CuScS2 in #62 / r2SCAN+rVV10 / lowest optical phonon frequency ω_opt(Γ) 54 1/cm / ω_max(Γ) with LO–TO splitting 404 1/cm
Li3Sb in #225 / PBEsol+D3 / V/N 16.6 Å³/atom [experimental value: volume = 17.64 Å³/atom (diffraction)]
Al5P2As2Sb in #160 / MACE-MPA-0+D3(BJ) (machine-learned potential) / V/N 22.6 Å³/atom
LiPd2Pb in #225 / optB88-vdW / V/N 17.7 Å³/atom [experimental value: volume = 16.26 Å³/atom (diffraction)]